DFT results

HSE06 gives orthorhombic LaFeO3 (lanthanum iron oxide) (Imma, No. 74) a largest absolute integrated magnetization in any Fe atomic sphere of 3.97 μ_B. In experiments on LaFeO3 (orthorhombic perovskite, Pnma), the ordered moment is 4.6 μB (for Fe).
HSE06 predicts that triclinic NiCoO3 (nickel cobalt oxide) (P-1, No. 2) has a largest absolute integrated magnetization in any Ni atomic sphere of 1.65 μ_B and a largest absolute integrated magnetization in any Co atomic sphere of 0.92 μ_B.
HSE06 gives rhombohedral Ni3Fe2SbP6O24 (R3, No. 146) a largest absolute integrated magnetization in any Fe atomic sphere of 4.15 μ_B and a largest absolute integrated magnetization in any Ni atomic sphere of 1.71 μ_B.
HSE06 gives monoclinic Ca3Mn2WO9 (calcium manganese tungsten oxide) (P2_1/c, No. 14) a largest absolute integrated magnetization in any Mn atomic sphere of 3.38 μ_B.
HSE06 gives orthorhombic FeBr2 (iron bromide) (Ibam, No. 72) a largest absolute integrated magnetization in any Fe atomic sphere of 3.55 μ_B. Measurements on FeBr2 (P-3m1) find an ordered moment of 3.9 μB (for Fe).
HSE06 gives hexagonal Rb6VP4 (rubidium vanadium phosphide) (P6_3mc, No. 186) a largest absolute integrated magnetization in any V atomic sphere of 0.37 μ_B and a largest absolute integrated magnetization in any P atomic sphere of 0.17 μ_B.
HSE06 predicts that monoclinic FeAl2Cl8 (iron aluminum chloride) (C2/m, No. 12) has a largest absolute integrated magnetization in any Fe atomic sphere of 3.63 μ_B.
HSE06 predicts that triclinic MnTlGe2Br8 (P-1, No. 2) has a largest absolute integrated magnetization in any Mn atomic sphere of 3.95 μ_B.
HSE06 predicts that monoclinic Ag2CuMgF6 (silver copper magnesium fluoride) (P2_1/c, No. 14) has a largest absolute integrated magnetization in any Cu atomic sphere of 0.84 μ_B.
HSE06 gives monoclinic CrI3 a largest absolute integrated magnetization in any Cr atomic sphere of 3.18 μ_B. As measured, CrI3 (R-3) has an ordered moment of 3 μB (for Cr, 4 K, neutron powder diffraction).
HSE06 gives monoclinic Ba2CePaP4 (barium cerium protactinium phosphide) (P2/m, No. 10) a largest absolute integrated magnetization in any Ce atomic sphere of 0.98 μ_B.
HSE06 predicts that Li2NiGaO4 (P2/m) has a largest absolute integrated magnetization in any Ni atomic sphere of 0.87 μ_B.
HSE06 gives cubic Cs4Ca3InBr12 (cesium calcium indium bromide) (Im-3m, No. 229) a largest absolute integrated magnetization in any In atomic sphere of 0.32 μ_B.
HSE06 gives Ba2Cu3O4Br2 (I4/mmm) a largest absolute integrated magnetization in any Cu atomic sphere of 0.72 μ_B.
HSE06 predicts that monoclinic Ca5VO6 (calcium vanadium oxide) (C2/m, No. 12) has a largest absolute integrated magnetization in any V atomic sphere of 2.32 μ_B.
HSE06 predicts that rhombohedral LiMn3H6Se8O24 (R-3, No. 148) has a largest absolute integrated magnetization in any Mn atomic sphere of 3.33 μ_B.